First-principles data

Calculations on the (100) facet of ZrTaCoSi2 (I-4m2, no. 119) (d_slab = 3.8 Å) with HSE12s (remark: doubtful: it includes the strain energy of another functional's geometry) yield an E_surf of 2.14 J m⁻².
Calculations on a-SiAlON (24.2 at.% Si, 16.8 at.% Al, 30.1 at.% O and 28.9 at.% N) with r²SCAN+rVV10 (remark: a learned potential made the glass; this method failed its lab check; its conductivities tend to be low) yield a κ_AF(100 K) of 0.490 W m⁻¹ K⁻¹, a κ_AF(150 K) of 0.769 W m⁻¹ K⁻¹, a κ_AF(200 K) of 0.980 W m⁻¹ K⁻¹, a κ_AF(250 K) of 1.14 W m⁻¹ K⁻¹, a κ_AF(400 K) of 1.41 W m⁻¹ K⁻¹ and a κ_AF(500 K) of 1.51 W m⁻¹ K⁻¹.
With r²SCAN, we obtain for LiPd2O4 (I41/amd, no. 141) (remark: the magnetic order is undecided) a magnetization M of 0.00 μ_B/atom.
When RbTi2(PO4)3 (R-3c) is measured, the bulk modulus is 104 GPa (R-3c, single crystal, high-pressure single-crystal XRD). With r²SCAN, we obtain for NZP-type RbTi2(PO4)3 a bulk modulus of 127 GPa.
Calculations on YAu3 (Pmmn, no. 59) with HSE06 yield a D(E) averaged from about 0.4 eV below to about 0.4 eV above E_F of 0.314 states/eV per atom, a Hill shear modulus of 31.35 GPa, a VRH Young's modulus of 85.79 GPa, a ν (Hill average) of 0.368, a v_L (polycrystal) of 3.250 km s⁻¹ and a transverse wave speed c_T in a polycrystalline solid of 1.485 km s⁻¹.
With r²SCAN+rVV10, we obtain for Ba2ScAlS5 (Cmc21) an average Bader charge of Ba of 1.48 e, an average Bader charge of Sc of 1.87 e, an average Bader charge of Al of 2.33 e and an average Bader charge of S of -1.43 e.
With mBJ, we obtain for ZnAsS3 (C2/m, no. 12) (ε_biax = +1.5% in the (001) plane, all other strains zero) a calculated E_g of 2.49 eV.
Calculations on TiV3Al2 (P4/nmm, no. 129) with r²SCAN yield a largest spin magnetic moment in an atom-centered sphere of 1.65 μB and a stabilization energy of the best altermagnetic state over the best competing magnetic state of -53 meV per magnetic atom.
With r²SCAN+D3(BJ), we obtain for InSbS4 (P2/m) an average volume per atom of 22.9 Å3/atom.
With r²SCAN, we obtain for FePd3Al4 (P4/mmm, no. 123) a stiffness coefficient c11 of 219 GPa, a stiffness coefficient c12 of 113 GPa, a stiffness coefficient c13 of 137 GPa, a stiffness coefficient c33 of 215 GPa, a stiffness coefficient c44 of 101 GPa and a stiffness coefficient c66 of 103 GPa.
Calculations on Ba2PdCu (Amm2, no. 38) with GGA-PBEsol yield a resistivity ρ at 300 K of 31.2 μΩ-cm.
With r²SCAN, we obtain for LaCo2B2 (I4/mmm, no. 139) a (ρλ)_c of 12.14 10⁻¹⁶ Ω m².
In experiments on LiMgPO4 (Pnma), the volume is 10.05 Å³/atom (diffraction). With r²SCAN+D3, we obtain for olivine-type LiMgPO4 an average volume per atom of 9.8 Å3/atom.
Calculations on Sc2TiSnO7 (Cm, no. 8) with HLE16 (remark: doubtful) yield a CBM effective mass of 3.09 m0.
With r²SCAN, we obtain for CuSc2TaN4 (Pbcn) an average volume per atom of 12.0 Å3/atom.
Calculations on BaAuSi (Pmma) with r²SCAN yield an average volume per atom of 27.2 Å3/atom.